Simulation summary

Ba2RhCuGa6 in R-3m, No. 166 was studied in r²SCAN, where its elastic stiffness constant C11 equals 126 GPa, its elastic stiffness constant C12 equals 50.9 GPa, its elastic stiffness constant C13 equals 37.6 GPa, its elastic stiffness constant C33 equals 109 GPa, its elastic stiffness constant C44 equals 32.8 GPa and its elastic stiffness constant C14 equals -16.1 GPa.
Cs3Al3OSe4S in P-1, No. 2 was studied in DD-r2SCANH with spin-orbit coupling, where its excess of the smallest direct bandgap over the fundamental bandgap at the DD-r2SCANH level equals 0.00 eV.
Within r2SCAN+rVV10, C22H28I4N4O2PtS2 in P-1, No. 2 is found to have an enthalpy of formation of -0.17 eV/atom.
Within r²SCAN, amorphous Ge31Te37Se32 (remark: a learned potential made the glass) is found to have a static relative permittivity of 18.107.
tetradymite (Bi2Te2S) in R-3m (+1.12% shear strain between [1-100] and [0001]) was studied in DFT-LDA (remark: doubtful: the gap is so narrow that the bands may be crossed or inverted), where its theoretical minimum direct band gap equals 0.046 eV. In the lab, unstrained Bi2Te2S (R-3m) shows a band gap of 0.22 eV (polycrystal, from the Seebeck coefficient against temperature).
Within r2SCAN+rVV10, BaAgInP2 in C2/m, No. 12 is found to have a hole mass along the b-axis of 0.24 mₑ, an effective hole mass along a direction tilted 4° from the normal to the a–b plane of 1.2 mₑ and a m* of holes at 4° from the a-axis of 3.0 mₑ.
Within r²SCAN, Ag3Au2Ga3 in Cmcm, No. 63 is found to have a Drude plasma energy ħΩ_p of 5.19 eV, a Fermi-surface rms average of v_F of 8.27 ×10⁵ m/s, a ρ·λ of 16.0 ×10⁻¹⁶ Ω m², a min. plasma freq. of 5.04 eV, a plasma frequency along the direction where it is highest of 5.44 eV and a ρ_0λ along the best axis of 15.3 ×10⁻¹⁶ Ω m².
Within r2SCAN+U, cerium fluorocarbonate in P-62c, No. 190 is found to have a Pugh ratio (K/G) of 2.32, a compressional wave velocity of 5.86 km s⁻¹, a shear wave velocity of 3.06 km s⁻¹, an average sound velocity of 3.43 km s⁻¹, a Debye temperature of 447 K and a minimum lattice thermal conductivity of 1.3 W/(m K).
nowackiite (Cu6Zn3As4S12) was studied in r²SCAN, where its average static dielectric constant equals 12.2, its average polar optical phonon energy ħω_po equals 34 meV and its mean phonon frequency equals 25 meV.
Ir3InAl2 in P4/mmm, No. 123 was studied in HSE, where its wavenumber of the lowest-lying optical phonon at the Brillouin zone centre (negative if imaginary) equals 71.15 cm⁻¹.
Within HSE06 + spin-orbit coupling, CaAu2SnS4 in I222, No. 23 is found to have an undoped conductivity σ divided by scattering time τ at 900 K of 4.6e-05 ×10¹⁸ per Ω m s.
Within r²SCAN, CdBeS2 in P-4m2, No. 115 (absolute temperature 600 K) is found to have an upper cut-off frequency enclosing 50% of the integrated spectral thermal conductivity κ(ω) of 56 cm⁻¹ and an upper cut-off frequency enclosing 90% of the integrated spectral thermal conductivity κ(ω) of 200 cm⁻¹.
1L MoSe2/Nb2CS2 was studied in r2SCAN+rVV10, where its unrelaxed work of separation W_sep equals 0.375 J/m2, its interfacial separation d_int equals 3.15 Å, its WF of the contact equals 5.79 eV and its vacuum level shift on adding the 2D layer equals -0.306 eV.
Within r2SCAN with independent particles and HSE06's gap, at long wavelengths, bismuth arsenate in P2_1/c, No. 14 is found to have an independent-particle birefringence Δn in the long-wavelength limit of 0.073 and a static refractive index in the independent-particle approximation of 2.05. When it is measured, the refractive index is 2.2 (rooseveltite, at 589 nm).
Within HSE, Ba substituting for Cs in Cs2PdH2 in I4/mmm (1 in 10) is found to have a theoretical largest eigenvalue gap in the neighborhood of the Fermi level of 1.908 eV and a theoretical ε(lowest unoccupied) − ε(highest occupied) of 0.000 eV.
Cu2InGaTe4 in I-4, No. 82 was studied in PET-OMat-S (machine-learned potential), where its enthalpy of formation equals -0.28 eV/atom.
Within r²SCAN, Dy2OS2 in P2_1/c, No. 14 is found to have an optical dielectric constant of 5.82, an ionic dielectric constant ε_ion of 10.6, a refractive index of 2.41, a Δn of 0.089, a normal-incidence reflectance below the band gap of 0.171 and an electronic dipole polarizability of 14.1 Å³ per formula unit.
YHCl2 in P63/mmc was studied in r2SCAN+D3(BJ), where its theoretical energy gap equals 4.70 eV.
Within r2SCAN+rVV10 shifted to the HSE06 gap, CsFeZrSe3 in P2_1/m, No. 11 is found to have a long-wavelength refractive index of 2.78, an optical dielectric constant of 7.74, a refractive index n (λ = 589 nm) of 3.16, a long-wavelength birefringence of 0.565, a birefringence value (Δn) at λ = 589 nm of 1.175 and a photon energy hν at the 1 per micron onset of direct absorption of 0.96 eV.
Within OFR2, SrCo2Ga2 in P4/nmm is found to have an average DOS within approximately ±0.2 eV of the Fermi level of 0.626 states/eV per atom.
Within r²SCAN, the (131) surface of Ir2AuZn3 in Cmmm, No. 65 (Ir2AuZn3-terminated, with Ir2AuZn3 beneath) is found to have a displacement of surface iridium atoms away from the middle of the slab of -0.17 Å and a displacement of surface gold atoms away from the middle of the slab of 0.15 Å.
Within r²SCAN, PdAu3In3Sn3 in P3m1, No. 156 (remark: metallic, and in good metals electrons carry most of the heat) is found to have a Pugh ratio (K/G) of 3.36, a compressional wave velocity of 3.34 km s⁻¹, a shear wave velocity of 1.54 km s⁻¹, an average sound velocity of 1.74 km s⁻¹, a Debye temperature of 182 K and a minimum lattice thermal conductivity of 0.44 W/(m K).
Ag2InGaTe4 in I-4, No. 82 (temperature: 900, bands: hse06, carriers: electrons, doping: 19) was studied in perturbation theory (r2SCAN), where its high-frequency dielectric constant used as input to AMSET equals 9.8.
Within HSE06 + spin-orbit coupling, hole carriers in Lu3TlC in Pm-3m, No. 221 is found to have a Seebeck coefficient at 600 K and a carrier concentration of 1e+18 cm⁻³ of -53 μV K⁻¹, a Seebeck coefficient at 600 K and a carrier concentration of 1e+19 cm⁻³ of -49 μV K⁻¹, a Seebeck coefficient at 600 K and a carrier concentration of 1e+20 cm⁻³ of 11 μV K⁻¹ and a Seebeck coefficient at 600 K and a carrier concentration of 1e+21 cm⁻³ of 70 μV K⁻¹.
Ba2AuP in Fm-3m, No. 225 was studied in GGA-PBEsol, where its wavenumber of the lowest-lying optical phonon at the Brillouin zone centre (negative if imaginary) equals 64.80 cm⁻¹ and its birefringence Δn (n_e − n_o) equals 0.000.
Within r2SCAN+rVV10, TaSb in P4/nmm, No. 129 is found to have an optical dielectric constant (real part, 633 nm) of 8.0 and an ε_2 at 633 nm of 24.
Sc2Pd2Bi in P4/mbm, No. 127 was studied in r²SCAN, where its theoretical energy gap including spin-orbit interaction equals 0.00 eV.
Praseodymium replacing silver in AGGS in I-4, No. 82 was studied in r2SCAN with HSE06 band edges, where its ZPL position for hole capture by a center of charge +1 equals 1.81 eV, its reorganization energy for hole capture by the q = +1 defect equals 1.15 eV, its average phonon energy for hole capture in charge state +1 equals 21 meV, its classical energy barrier for hole capture by multiphonon emission at charge +1 equals 0.09 eV, its free-to-bound emission peak (radiative hole capture, initial q = +1) equals 0.66 eV and its photoluminescence linewidth at room temperature for recombination of a valence-band hole with the defect in charge state +1 equals 0.59 eV.
Within r²SCAN, YZrNi10 in Pmmm, No. 47 is found to have a Drude plasma energy ħΩ_p of 3.85 eV, a Fermi-surface rms average of v_F of 3.26 ×10⁵ m/s, a ρ·λ of 12.4 ×10⁻¹⁶ Ω m², a min. plasma freq. of 3.43 eV, a plasma frequency along the direction where it is highest of 4.27 eV and a ρ_0λ along the best axis of 10.1 ×10⁻¹⁶ Ω m².
Within SevenNet-l3i5 (machine-learned potential), ZnGdPtGe2 in I-4m2, No. 119 is found to have a volume per atom of 18.7 A^3/atom.
Within r²SCAN, SrPdS2 in Cmcm (remark: has imaginary modes) is found to have a frequency of the most unstable phonon mode of -21 cm⁻¹ and a maximum phonon frequency of 339 cm⁻¹.
Within DFT-LDA, TaW2Nb in F-43m, No. 216 is found to have a Poisson's ratio (Voigt–Reuss–Hill average) of 0.349, a polycrystalline longitudinal sound velocity of 4.848 km s⁻¹, an isotropic aggregate V_S of 2.335 km s⁻¹ and a Debye temperature from elastic wave velocities of 309.7 K.